Cu₃Nb₄ (#191) by SCAN+rVV10 (remark: doubtful: the cell isn't fully relaxed) → mean atomic volume 14.9 Å^3/atom
μ-Co₇Mo₆ by EAM (force field) → mean atomic volume 13.6 Å^3/atom [expt.: volume 12.90 Å³/atom (diffraction)]
ordered Ta₂W₀.₅Mo₀.₅Pt (#38) by DFT-PBEsol → mean atomic volume 16.5 Å^3/atom
α-tantalum metal by r2SCAN+SOC → mean atomic volume 18.0 Å^3/atom [expt.: volume 18.06 Å³/atom (diffraction)]